Simulation summary

Compound  Space group  System  Method  Remark  Volume per atom [Å^3/atom]  lab value
lithium borocarbide  P6₃/mmc, no. 194  -  r2SCAN  -  7.6  -
NaTaF6  P42/mcm  -  SevenNet-0 (machine-learned potential)  -  14.7  -
YSc₂HfP₄  P2/m, no. 10  -  r2SCAN  -  19.4  -
4Hb-tantalum disulfide  P6₃/mmc, no. 194  -  vdW-DF3-opt1  -  18.7  TaS2 (Fmm2): volume = 35.06 Å³/atom (diffraction)
HfCu  Pmma, no. 51  -  r2SCAN  -  16.6  -
In₂AlNAs₂  P3m1, no. 156  -  MS0  -  21.9  -
PdScO2  R-3m  -  r2SCAN  -  13.1  -
CaSb₄Te₇  P-3m1, no. 164  -  r2SCAN+rVV10  -  32.9  -
Sr3PtGa10O20  C2/m  -  r2SCAN  -  13.0  -
ruthenium monosilicide  C2/m, no. 12  -  r2SCAN  -  12.7  -
Pd₂MnAl  P4/mmm, no. 123  -  r2SCAN  -  14.5  -
Rb₃PaS₄  Cmmm, no. 65  -  r2SCAN+rVV10  -  31.2  -
Rb2AgRhH6  P-3m1  -  r2SCAN  -  16.4  -
C₈H₂O₄Cl₄  P2₁/c, no. 14  -  r2SCAN+rVV10  -  13.5  volume = 14.60 Å³/atom (296 K, diffraction)
La₂Mg₃Pd₂Al  Cm, no. 8  -  r2SCAN  -  22.9  -
ZnCdMnNbO6  P1  spins ferromagnetic  r2SCAN  -  11.3  -
strontium peroxide  I4/mmm, no. 139  at 12 GPa  HSE06  -  12.6  SrO2 (I4/mmm) at ambient pressure: volume = 13.76 Å³/atom (diffraction)
MgHf₂Pd₃  P4/mmm, no. 123  -  r2SCAN  -  17.6  -
VRh  Cmmm, no. 65  (001)-plane biaxial strain: -3%  PET-OMat-S (machine-learned potential)  -  13.3  unstrained VRh (P4/mmm): volume = 13.58 Å³/atom (diffraction)
CaRhSn₅  P4/mmm, no. 123  -  r2SCAN  -  24.3  -
Al₈Ge  I4/mmm, no. 139  -  r2SCAN  -  16.1  -
Ba₅SbP₂  I4/mcm, no. 140  -  r2SCAN+rVV10  -  37.5  -
Ni₉CuSi₂  P4/mmm, no. 123  -  r2SCAN  -  10.5  -
Mn₂HfGeN₄  Cm, no. 8  -  r2SCAN  not the ground state  14.9  -